| formula | symmetry | case | functional | result | observed |
|---|---|---|---|---|---|
| Li2TeO4 | C2/m | temperature: 300 | Boltzmann equation in PBEsol | mean κ<sub>L</sub> at 300 K (BTE, PBEsol) 29.36 W/m·K | - |
| PbFCl-type lanthanum fluoroselenide | - | temperature: 300 | Boltzmann equation in PBEsol | mean κ<sub>L</sub> at 300 K (BTE, PBEsol) 4.10 W/m·K | - |
| NaCoO2 | P63/mmc | temperature: 300 | Boltzmann equation in PBEsol | mean κ<sub>L</sub> at 300 K (BTE, PBEsol) 31.63 W/m·K; lattice thermal conductivity along the least conductive direction at 300 K (BTE, PBEsol) 7.70 W/m·K; PBEsol-BTE phonon thermal conductivity anisotropy factor (maximum/minimum) at T = 300 K 5.66; mean frequency-normalised phonon broadening at 300 K from Boltzmann transport with the PBEsol functional 0.9 %; κ<sub>C</sub>/(κ<sub>P</sub> + κ<sub>C</sub>) at T = 300 K (PBEsol phonon BTE) 1 % | NaCoO2 (R-3m): thermal conductivity = 37 W/(m K) (in the basal plane, 300 K) |
| LiTh<sub>3</sub>AsO<sub>5</sub> | P4/nmm | temperature: 300 | Boltzmann equation in PBEsol | mean κ<sub>L</sub> at 300 K (BTE, PBEsol) 8.41 W/m·K; lattice thermal conductivity along the least conductive direction at 300 K (BTE, PBEsol) 3.02 W/m·K; PBEsol-BTE phonon thermal conductivity anisotropy factor (maximum/minimum) at T = 300 K 3.68; mean frequency-normalised phonon broadening at 300 K from Boltzmann transport with the PBEsol functional 1.6 %; κ<sub>C</sub>/(κ<sub>P</sub> + κ<sub>C</sub>) at T = 300 K (PBEsol phonon BTE) 4 % | - |